double perovskite La$_2$FeCrO$_6$ (P2$_1$/c, monoclinic) by r2SCAN+U → first-neighbor distance r(Cr–O) 1.98 Å, first-neighbor distance r(Fe–O) 2.02 Å, first-neighbor distance r(La–O) 2.41 Å
V$_2$NiPd$_3$ (Pmm2, orthorhombic) by r²SCAN → volume per atom 13.7 Å³ per atom
Sc$_2$HfPt$_3$ (Immm, orthorhombic) by r²SCAN → plasma energy 3.92 eV, Fermi velocity v$_F$ (rms) 4.58 ×10⁵ m/s, product of electrical resistivity ρ and carrier mean free path λ 16.5 ×10⁻¹⁶ Ω m², min. plasma freq. 2.34 eV, largest principal plasma frequency 5.18 eV, best-axis ρλ 10.6 ×10⁻¹⁶ Ω m²
Cs$_4$FeO$_3$ (P-1, triclinic) by r2SCAN+U+rVV10 → RMS atomic displacement (O, a axis, 298 K) 0.145 Å, rms displacement of O along the b axis at 298 K 0.149 Å, rms vibrational amplitude of oxygen in the c direction at 298 K 0.185 Å
Au$_4$In$_3$Sn (Pmm2, orthorhombic) by r²SCAN → plasma energy 6.69 eV, Fermi velocity v$_F$ (rms) 11.1 ×10⁵ m/s, product of electrical resistivity ρ and carrier mean free path λ 12.7 ×10⁻¹⁶ Ω m², min. plasma freq. 5.76 eV, largest principal plasma frequency 7.21 eV, best-axis ρλ 11.0 ×10⁻¹⁶ Ω m²
CrTi3S6 (P-31c) by r2SCAN + SOC → MAE density -0.099 MJ/m³, MAE -0.11 meV per magnetic atom
Cs2InSbI6 (R-3) by r2SCAN+rVV10 → average Cs Bader charge 0.86 e, average In Bader charge 0.71 e, average Sb Bader charge 0.93 e, average I Bader charge -0.56 e
V2AlC MAX phase (P63/mmc), dilute Zn solute by r²SCAN (remark: it replaces Al; with a chemical potential of -0.67 eV for the replaced atom) → impurity solution energy relative to its pure element -0.12 eV
La$_2$Au$_2$In (P4/mbm, tetragonal) by r²SCAN → electric field gradient V$_{zz}$ at La 2.25 ×10²¹ V/m², size of the La NMR quadrupolar coupling C$_Q$ 11.2 MHz, La NQR frequency ν$_{NQR}$ (highest line) 2.39 MHz, electric field gradient V$_{zz}$ at In 5.00 ×10²¹ V/m², EFG asymmetry parameter η at the In site 0.00
MgPt$_5$Au$_2$ (I4/mmm, tetragonal) by r²SCAN → bulk modulus K 203 GPa
LaCuOTe (P4/nmm) by r2SCAN + SOC → intrinsic Seebeck coefficient along the a axis at 600 K -188 uV/K, intrinsic Seebeck coefficient along the a axis at 900 K -96 uV/K, Seebeck tensor component S$_{cc}$ at 900 K without doping -472 uV/K
AlGaN$_2$(000-1) covered by platinum by r2SCAN with HSE06 band edges (remark: this method failed its lab check) → n-type Schottky barrier height 1.98 eV, p-type Schottky barrier height 2.21 eV
CsTiO$_6$Cl (P312, trigonal) by PBEsol+DMFT → calculated VBM–CBM gap 3.12 eV
Ag2HgI4 (P-42m) by r2SCAN and r2SCAN+rVV10 → static dielectric constant ε$_0$ 9.0
ZrTi$_2$O (Cmmm, orthorhombic) by r²SCAN → volume per atom 14.8 Å³ per atom
SbO2 (Pbcn) by r2SCAN+rVV10 → volume per atom 13.3 Å³ per atom [measured: SbO2 (Pna21): volume = 12.83 Å³/atom (diffraction)]